compound & space group & system & functional & remark & result & experiment \\
\hline
AlGa2Sb3 & Imm2, No. 44 & - & DFT (PBE) & - & lowest optical phonon frequency at Γ (imaginary shown as negative) 50.65 cm⁻¹ & - \\
CaSn2Br6 & P-31m & - & r2SCAN meta-GGA & - & r2SCAN high-frequency relative permittivity 4.45 & - \\
cubic perovskite cesium lead tribromide & - & - & an optimally tuned hybrid with spin-orbit coupling & - & calculated bandgap 1.6 eV & - \\
Ba2Bi2O5 & P21/m & - & HSE06 hybrid DFT & - & calculated Eg (direct) 3.30 eV; crystal density 6.54 g/cm³; energy relative to competing phases -29 meV atom⁻¹ & - \\
LaAlCO & P4/nmm & - & HSE06 hybrid DFT & - & calculated bandgap 1.9 eV & - \\
Cd4SrBaAs4 & C2/m, No. 12 & - & DFT (PBEsol) & - & compression modulus 52 GPa & - \\
ordered In2S1.5Te1.5 & Cm, No. 8 & sheet, 1L & PBE+D3(BJ) & - & energy of cleavage 0.4 J m⁻² & - \\
MoTe2 & - & sheet, two layers, turned 180°, Te over a hollow & DFT-LDA & - & interlayer binding energy Eb of the two sheets 0.154 J m⁻² & - \\
Sn3GaBa2H & P3m1, No. 156 & - & r²SCAN+rVV10 & - & crystal density 5.80 g/cm³; energy relative to competing phases 8 meV atom⁻¹; cohesive energy per atom 3.56 eV per atom & - \\
B2 Mo0.5W0.5 & - & - & PET-OMAD-S (machine-learned potential) & - & atomic volume 16 Å³/atom & - \\
Mo3NaS3 & P63/m, No. 176 & - & r2SCAN meta-GGA & - & crystal density 4.96 g/cm³; cohesive energy per atom 4.69 eV per atom & - \\
Ti2Ac2O7 & Cmc21, No. 36 & - & r2SCAN meta-GGA & - & crystal density 7.51 g/cm³; cohesive energy per atom 6.94 eV per atom & - \\
LuCo3B2 & P6/mmm & - & DFT (PBEsol) & - & compression modulus 235 GPa & - \\
MnYBr & P-3m1, No. 164 & u: 6.0, j: 0.82, double counting: following, kelvin: 600 & PBEsol+DMFT at 600 K with U = 6 eV and J = 0.82 eV & - & share of the density of states projected onto magnetic ions at the poorer gap edge in dynamical mean-field theory (0 if there is no gap or a wide band sets it) 0.0 % & - \\
Hf3Be & P63/mmc & - & r2SCAN meta-GGA & doubtful: it includes the strain energy of another functional's geometry & ΔHf 0.1 eV per atom & - \\
CsNiCl3-type caesium cadmium bromide & - & - & DFT-LDA & - & atomic volume 32 Å³/atom & CsCdBr3 (P63mc): volume 34.87 Å³/atom (293 K, diffraction) \\
Tl4HSCl3 & R3m, No. 160 & - & DD-r²SCANH with spin-orbit coupling & - & difference between the lowest direct and fundamental band gaps (E_dir − Eg) in DD-r2SCANH 0.04 eV & - \\
AgRu3 & P4/mmm, No. 123 & - & DFT (PBE) & - & density of states within about 0.2 eV of the Fermi energy 1.285 states/eV per atom & - \\
RuCuAgTi & P4mm, No. 99 & - & DFT (PBEsol) & - & density of states within about 0.2 eV of the Fermi energy 0.329 states/eV per atom; mean carrier speed at the Fermi energy 3.795 10⁵ m/s; Hill shear modulus 62.75 GPa; Young's modulus E in the Hill approximation 167.7 GPa; elastic constant C11 226.1 GPa; elastic constant C12 175.4 GPa & - \\
strontium thorate & Pm-3m, No. 221 & - & HSE06 hybrid DFT & - & calculated bandgap 3.4 eV & - \\
ZB indium(III) phosphide & - & 6 GPa & DFT-LDA & - & atomic volume 23 Å³/atom & InP (F-43m) at ambient pressure: volume 25.27 Å³/atom (diffraction) \\
Mg2AgIn & Fm-3m & - & r2SCAN meta-GGA & - & ΔHf -0.1 eV per atom & - \\
CdLi2GeO4 & I-42m, No. 121 & - & r2SCAN meta-GGA & - & ΔHf -1.9 eV per atom & - \\
ThYb3CeO5 & R3m, No. 160 & - & r²SCAN+U & the magnetic order is undecided & largest atomic magnetic moment 0.76 μB; saturation magnetization 0.02 T; magnitude of the spin polarization at the Fermi level 38 % & - \\